Formula; Symmetry; Case; Functional; Result; expt.
VMoS₂Se₂; No. 160; -0.8% biaxial strain in the (0001) plane; PBEsol+DMFT; "largest long-lived d-shell local moment in the paramagnetic state 0.502 μB; instantaneous d-shell moment (maximum over sites) 1.840 μB; quasiparticle mass enhancement 1.474"; -
orthoferrite SmFeO3; Pnma; -; rev-vdW-DF2; ΔE_f -2.6 eV/atom; formation enthalpy -1355 kJ/mol (298.15 K, solid-state electrochemical cells and DSC)
TaRhRu₂; No. 119; -; PBEsol; "frequency of the lowest Γ-point optical mode (negative values denote imaginary frequencies) 141.3 cm-1; phonon-limited basal-plane resistivity at 300 K 18.23 micro-ohm cm; e-ph resistivity at 300 K (I ∥ c) 18.51 micro-ohm cm; electronic MFP λ_e (T = 300 K) 4.601 nm"; -
BaBi₂Al₂O₇; No. 155; +1.5% biaxial strain in the (0001) plane; HSE06; frequency of the lowest Γ-point optical mode (negative values denote imaginary frequencies) 33.68 cm-1; -
phenakite-type Li₂BeF₄; -; -; r²SCAN; "mean atoms-in-molecules (AIM) charge on Li 0.91 e; mean atoms-in-molecules (AIM) charge on Be 1.78 e; mean atoms-in-molecules (AIM) charge on F -0.90 e"; -
CaAsP; No. 9; -; r²SCAN; stiffness coefficient c46 -5.2 GPa; -
Sn2(PO4)2(SO4); Cc; -; r²SCAN; "calculated lowest direct bandgap 4.10 eV; calculated E_g (with SOC) 4.10 eV"; -
AuSiP; R3m; -; HSE06; calculated band-gap energy 1.4 eV; -
anatase TiO₂(1 0 1) surface; No. 141; 3.5 Å film; r2SCAN+D3(BJ)-ATM; surface electron affinity 4.7 eV; TiO2 (anatase, I41/amd): surface electron affinity 3.9 eV
In2GaAlP4; P-4m2; -; HSE06; calculated smallest valence-to-conduction band gap at the same k-point 2.191 eV; -
Ti₂CoPt₉; No. 123; -; r2SCAN + spin-orbit coupling; "orbital moment of Ti for c-axis magnetisation 0.003 μB; orbital moment of Co for c-axis magnetisation 0.054 μB; Ti orbital magnetic moment (spin quantization axis along b) 0.003 μB; Co orbital magnetic moment (spin quantization axis along b) 0.078 μB"; -
RbInSiTe₄; No. 11; -; r2SCAN+rVV10; "Te 5s electron count per atom (filled states) 1.8; normalized first moment of the occupied Te 5s projected density of states about the VBM -10.86 eV; Te 5p electron count per atom (filled states) 4.4; normalized first moment of the occupied Te 5p projected density of states about the VBM -2.32 eV"; -